{"formula": "AgIrMg2", "sg": "No. 225", "xc": "r²SCAN", "computed band gap E_g [eV]": 0.00}
{"formula": "quaternary Heusler MnCoNiSn", "sg": "F-43m", "xc": "r²SCAN", "formation enthalpy [eV atom⁻¹]": -0.22}
{"formula": "LiNb3O8", "sg": "No. 14", "xc": "HSE06", "computed band gap E_g [eV]": 4.74, "expt.": "band gap 3.71 eV (powder, diffuse reflectance)"}
{"formula": "RbAlGe2O6", "sg": "P-31m", "xc": "r2SCAN+rVV10", "density [g/cc]": 4.16, "formation energy ΔE_cp relative to the most competing phases [meV atom⁻¹]": 43, "atomization energy per atom [eV atom⁻¹]": 5.26}
{"formula": "Au3BHf5", "sg": "No. 193", "xc": "r2SCAN+rVV10", "cell volume per atom [A^3/atom]": 18.0}
{"formula": "EuPb", "sg": "P4/mmm", "xc": "PBE", "maximum local magnetic moment [Bohr magnetons]": 6.91, "magnetisation μ_0M [T]": 0.00, "absolute spin polarisation at the Fermi level [%]": 0.0, "min(E_non-FM) − E_FM [meV per magnetic atom]": -24}
{"formula": "α-Sr2CrO4", "sg": "I4/mmm", "case": "u: 7.5, double counting: following, kelvin: 600", "xc": "PBEsol+DMFT at 600 K with U = 7.5 eV", "magnetic-ion share of the DMFT DOS at the gap edge where that share is smaller (0 if gapless or if a wide band sets the gap) [%]": 0.0}
{"formula": "B4ReW3", "sg": "No. 44", "case": "non-spin-polarized", "xc": "r²SCAN", "shear modulus [GPa]": 187, "Young's modulus of elasticity [GPa]": 478}
{"formula": "alpha-GeTe", "xc": "r2SCAN+rVV10", "CBM effective mass [m_e]": 0.18}
{"formula": "AsB2Sb", "sg": "No. 160", "case": "+1.5% uniaxial strain parallel to [0001]", "xc": "PBEsol", "bulk modulus K [GPa]": 113}
{"formula": "Pt2SnY", "sg": "No. 225", "xc": "LAK", "lowest zone-centre optic mode frequency (negative when imaginary) [1/cm]": 26.51}
{"formula": "ordered In0.25Ga0.75Se", "sg": "No. 8", "case": "isolated sheet, 1L", "xc": "PBE+D3(BJ)", "cleaving energy [J/m2]": 0.30}
{"formula": "Mo2O12TeW", "sg": "No. 44", "xc": "LDA", "Te–neighbour distance averaged over the 5 closest atoms [Å]": 1.893}
{"formula": "Tl2MnVCl6", "sg": "Fm-3m", "xc": "r2SCAN+rVV10", "maximum local magnetic moment [Bohr magnetons]": 4.38, "magnetisation μ_0M [T]": 0.00, "min(E_non-FM) − E_FM [meV per magnetic atom]": -2.1}
{"formula": "AsAu2Cs", "sg": "No. 62", "xc": "HSE06", "computed band gap E_g [eV]": 2.12}
{"formula": "ClNaO3", "sg": "No. 160", "xc": "r²SCAN", "computed minimum direct band gap [eV]": 5.32}